DFT results

r2SCAN meta-GGA run on TiCrRu₅Ir (space group Amm2, orthorhombic), external pressure of 12 GPa finished: density of states within about 0.2 eV of the Fermi level = 0.941 states/eV per atom
MACE-MPA-0 (machine-learned potential) run on NbCo₄Al (space group F4̄3m, cubic) finished: longitudinal speed of sound in a polycrystal = 6.044 km/s, transverse speed of sound in a polycrystal = 2.931 km/s, elastic Debye temperature = 426.2 K
r2SCAN+rVV10 run on C₁₄H₈S₄ (space group Cc, monoclinic) finished: electron mass (along b) = 2.0 m_e, electron mass (along a) = 12 m_e
r2SCAN meta-GGA run on LiSrAlF6 (space group P-31c) finished: highest phonon frequency = 709 cm-1, highest longitudinal phonon frequency at gamma = 709 cm-1, mean phonon frequency = 312 cm-1, Debye temperature of the mean phonon frequency = 599 K, widest phonon gap = 61 cm-1, zero point energy = 58.1 meV/atom
r2SCAN+U run on BaCoP2O7 (space group P-1) finished: mean phonon frequency (Ba) = 97 cm-1, mean phonon frequency (Co) = 199 cm-1, mean phonon frequency (P) = 638 cm-1, mean phonon frequency (O) = 510 cm-1
r2SCAN with HSE06 band edges run on orthorhombic BaZn₂As₂, Al_Zn defect, 4c site at fractional coordinates (0.05, 0.25, 0.62), growth optimized for forming this defect (remark: further charges may be stable) finished: formation energy with Fermi level at valence band top (charge +1) = -0.13 eV, formation energy with Fermi level at valence band top (charge 0) = 0.64 eV
r2SCAN+U run on orthorhombic BiFeO₃ finished: volume = 12 Å³ per atom; vs lab value: BiFeO3 (R3c): volume 12.47 Å³/atom (295 K, diffraction)
r2SCAN meta-GGA run on Sm₂FeIr₃ (space group R3̄m, rhombohedral), neutral Vac_Fe defect, Fe-rich regime finished: formation energy = 1.9 eV
r2SCAN meta-GGA run on Ca₂Pt₂Zn (space group C2/c, monoclinic) finished: absorption of a small sphere in water (400 to 700 nm) = 20 μm²/μm³, absorption of a small sphere in water (700 to 1350 nm) = 7.9 μm²/μm³
DFT-LDA run on CoSi₂ (space group I4/mcm, tetragonal) finished: lowest optical phonon at the zone centre (negative if imaginary) = 176.3 cm⁻¹
HSE06 hybrid DFT run on stibnite-type BiSbSe₃, Vac_Sb defect (remark: further charges may be stable) finished: transition level above valence band (+1/-3) = 0.74 eV, transition level below conduction band (+1/-3) = 0.60 eV
r2SCAN meta-GGA run on Sc₈Sn (space group I4/mmm, tetragonal) finished: field gradient Vzz (Sn) = -4.61 ×10²¹ V/m², field gradient's asymmetry (Sn) = 0.00
optB88-vdW run on MgNb₂Ir₃(110) surface (space group P4/mmm, tetragonal), t_film = 6.2 Å finished: density of states within about 0.2 eV of the Fermi level = 0.703 states/eV per atom
r2SCAN meta-GGA run on CaNiGe₂ (space group Cmcm, orthorhombic) finished: shear modulus = 43 GPa, Young's modulus = 110 GPa
r2SCAN meta-GGA run on Ca₂Ga₃ (space group Fdd2, orthorhombic) finished: nearest neighbours (Ga–Ga) = 2.61 Å, nearest neighbours (Ca–Ga) = 3.05 Å
r2SCAN+rVV10 run on C₂₀H₁₂F₆O₄ (space group P1̄, triclinic) finished: nearest neighbours (C–H) = 1.08 Å, nearest neighbours (C–O) = 1.22 Å, nearest neighbours (C–F) = 1.33 Å, nearest neighbours (C–C) = 1.35 Å